Calculations on MnRhGe in Pnma, #62 with DFT (r2SCAN) yield a net magnetic moment of 1.31 μB/atom. Calculations on Ni3SnB in Pm-3m, #221 with DFT (r2SCAN) yield a formation energy of -0.14 eV/atom. Calculations on trilithium vanadate in Pmn21, #31 with DFT (r2SCAN) yield a formation energy of -2.56 eV/atom. With PET-OMat-S (machine-learned potential), we obtain for L12 Pt3Y a volume of 17.5 Å³/atom. In the lab, Pt3Y (Pm-3m) shows a volume of 16.93 Å³/atom (diffraction). Calculations on the (110) surface of VWSi4 in C2/m (5.9 Å film) with DFT-PBE yield a density of states within about 0.2 eV of the Fermi level of 0.677 states/eV per atom. Calculations on ScAl2N3 in I-4m2, #119 with PET-OMat-S (machine-learned potential) yield a volume of 11.9 Å³/atom. With DFT (r2SCAN), we obtain for Ga4As3Sb in Pmm2, #25 a density of 5.365 g/cm³, a mean distance to the nearest neighbour of 2.479 Å, a lattice constant a of 4.095 Å, a lattice constant b of 8.194 Å, a lattice constant c of 5.767 Å and a mean distance from Ga to its 4 nearest neighbours of 2.506 Å. With hybrid DFT (HSE06), we obtain for Ta2Ir3ZnSb3 in Imm2 a calculated band gap of 0.68 eV. With DFT (r2SCAN), we obtain for Mn2Au in P6222, #180 a net magnetic moment of 0.00 μB/atom. With DFT (r2SCAN), we obtain for Y2WO6 in C2/m a density of 5.36 g/cm³ and a cohesive energy of 6.89 eV/atom. Experiment gives Y2WO6 (P21/m) a density of 6630 kg/m³. With DFT (r2SCAN), we obtain for cubic tantalum(IV) carbide (P = 16 GPa) a phonon-limited resistivity at 300 K of 15.3 μΩ cm. Measurements on TaC (fcc, Fm-3m) at ambient pressure find a resistivity of 30 μΩ cm (pyrolytic deposit). Calculations on neutral antisite gallium on the selenium sublattice (GaSe) (site 1 of 2) in epsilon-gallium monoselenide (32-atom supercell, Ga-rich conditions) with PBE+D3 (remark: doubtful: it includes the strain energy of another functional's geometry) yield a formation energy of 1.56 eV. With hybrid DFT (HSE06), we obtain for KLi4BaSb3 in P4/mmm, #123 a calculated band gap of 0.70 eV. With SevenNet-0+D3(BJ) (machine-learned potential), we obtain for a 2D sheet of 4H-cadmium diiodide in P63mc, #186 (1 monolayer) a cleavage energy of 0.21 J/m2. With DFT-PBE, we obtain for K2HgO2 in I4/mmm, #139 (non-spin-polarized) a density of 4.59 g/cm³ and a cohesive energy of 2.72 eV/atom. Calculations on osmium diselenide in P42/mnm, #136 with TPSS yield a density of states within about 0.2 eV of the Fermi level of 0.352 states/eV per atom. Calculations on SrMn2As2 in P-3m1, #164 with DFT (r2SCAN) yield a net magnetic moment of 0.00 μB/atom. Calculations on NaFe3O5 in C2/m, #12 with r2SCAN+rVV10 yield a volume of 10.7 Å³/atom. With DFT (r2SCAN), we obtain for vacancy-ordered double perovskite cesium hexaiodoplatinate(IV) a net magnetic moment of 0.00 μB/atom. Calculations on cesium trifluorostannate in R3m, #160 with DFT (LDA) yield a density of 5.08 g/cm³. Calculations on LiHB2O4 in P1, #1 with hybrid DFT (HSE06) yield a calculated least direct gap of 7.71 eV. With r2SCAN+rVV10, we obtain for LiSrScTe3 in Cmcm a shear modulus of 21.5 GPa and a Young's modulus of 54.9 GPa. Calculations on rhombohedral Li3V2(PO4)3 with hybrid DFT (HSE06) yield a band gap by HSE06 of 3.02 eV. Calculations on KHgF3 in R3m, #160 with DFT (r2SCAN) yield an energy above competing phases of 25 meV/atom.